First-principles data

PW91 gives rock-salt NaCl [Fm-3m] a calculated min. direct gap of 5.208 eV. As measured, it has a band gap of 8.8 eV (single crystal, approximate, from Wannier-Mott exciton series limit). the study of doping limits (r²SCAN, against HSE06's band edges) gives Ba₃WN₄ [Pbca, No. 61] an n-type Fermi-level limit below EC of -0.49 eV, a p-type Fermi-level pinning energy above the valence-band maximum of 0.93 eV and a larger of the doping-limit offsets EC − E_lim(n) and E_lim(p) − EV of 0.93 eV. PBEsol predicts that wurtzite MgO has a lowest optical phonon frequency at Γ (imaginary shown as negative) of 190.9 cm^-1, an orientation-averaged phonon thermal conductivity at 300 K of 96.03 W/(m K), a lattice contribution to the thermal conductivity normal to the c axis at 300 K of 87.07 W/(m K), a c-axis κ_lat at 300 K of 114.0 W/(m K) and an average lattice thermal conductivity of the isotopically pure crystal at 300 K of 105.5 W/(m K). As measured, MgO (Fm-3m) has a thermal conductivity of 60 W/(m K) (295 K), a thermal conductivity of 40 W/(m K) (298 K) and a thermal conductivity of 42 W/(m K) (ceramic, 293 K, commercial material). HSE06 predicts that ordered Hg₀.₂₅Zn₀.₇₅O [P2₁, No. 4] has a calculated minimum direct energy gap of 2.01 eV. r²SCAN+rVV10 gives SrZnBi₂ [I4/mmm, No. 139] a width of the energy window where the principal components of Re ε differ in sign of 1.12 eV, a chroma in the L*a*b* color space of 12, a CIELAB L* of 71, a CIELAB red–green component of -2, a b* color value (+ yellow, − blue) of -12 and a smallest eigenvalue of the plasma frequency tensor of 0.71 eV. r²SCAN+rVV10 gives RbCu₂I₃ [Pnma, No. 62] a mass density of 4.99 g cm⁻³, an energy relative to competing phases of 5 meV per atom and a cohesive energy per atom of 2.94 eV atom⁻¹. PBEsol gives HfZrV2N4 [P4/mmm] a bulk modulus B0 of 257 GPa. PBEsol predicts that SrTiO₃ [Amm2, No. 38] has a length of lattice vector a of 3.893 Å, a b lattice parameter of 5.514 Å and a cell length c of 5.518 Å. r2SCAN gives SrMgNi₄ [F4̄3m, No. 216] a mass density of 6.46 g cm⁻³, a cohesive energy per atom of 3.67 eV atom⁻¹ and a DOS at the Fermi level of 0.70 per eV per atom. PBEsol gives Ba₂SnTiO₆ [P4mm, No. 99] (Pm before optimization) a calculated band gap of 2.04 eV. r²SCAN+rVV10 predicts that Ba₂NbO₃F₂ [I4mm, No. 107] has a net magnetization of 0.00 μB per atom. r²SCAN+U gives Pb2CrWO6 [I4mm] a maximum local moment m_max of 2.36 μ_B, a volume magnetization μ0M of 0.00 T and an energetic preference for ferromagnetism over the lowest-lying alternative ordering of -61.8 meV per magnetic atom. PBE predicts that LuIn₃ [Pm3̄m, No. 221] (remark: doubtful) has a mean carrier speed at the Fermi energy of 7.235 10⁵ m/s. r2SCAN gives Ni₃Be₂Si₄ [P3̄m1, No. 164] an enthalpy of formation of -0.29 eV atom⁻¹. r2SCAN gives Sm₃Bi₂ [I4/mmm, No. 139] a mass density of 9.03 g cm⁻³, an energy relative to competing phases of 23 meV per atom and a DOS at the Fermi level of 0.68 per eV per atom. LDA gives antifluorite Na₂Te a bulk modulus B0 of 24 GPa. r²SCAN+rVV10 gives ScF₃ [P6₃/mmc, No. 194] a calculated band gap of 5.87 eV. r2SCAN predicts that CsIr₂Bi₂ [I4/mmm, No. 139] (wavelength: 633, thickness: 10) has a smallest eigenvalue of the plasma frequency tensor of 1.97 eV, an intermediate principal plasma energy normalized to the largest of 1, a spectral width of the transparent region above the lowest plasmon frequency of 0.00 eV, an optical reflectance for 633 nm light of 38 %, a Q_LSP (−ε′/ε″) at 633 nm of 0.00 and a CIELAB L* of 70. r²SCAN+rVV10 gives LiBaP [P6₃/mmc, No. 194] a Fröhlich αh of 1.28, a Fröhlich polaron binding energy for holes of 39.8 meV, a mode-averaged longitudinal polar-optical phonon energy of 31 meV and a total (electronic + ionic) dielectric constant used for polaron modeling of 23.4. r2SCAN gives KRhBi [P4/nmm, No. 129] a volume of 33.0 Å3/atom. r2SCAN predicts that ThUGa₃Al₃ [P6̄m2, No. 187] has a volume of 20.3 Å3/atom. PBE predicts that TlFe₃Te₃ [P6₃/m, No. 176] has an enthalpy of formation of -0.12 eV atom⁻¹. PBEsol gives Zr₂HfC₃ [P3̄m1, No. 164] a mass density of 8.751 g cm⁻³, an average nearest-neighbour interatomic distance of 2.320 Å, a length of lattice vector a of 3.287 Å, a cell length c of 8.051 Å and an avg. NN distance at the Hf site (6 neighbors) of 2.311 Å. EAM (force field) predicts that TiTaMo₂ [P4mm, No. 99] has a C44 of 100.2 GPa, a ν_VRH of 0.313, an isotropic aggregate VP of 5.437 km s⁻¹, a speed of sound (shear waves, polycrystal) of 2.839 km s⁻¹ and a Debye temperature from elastic constants of 371.2 K.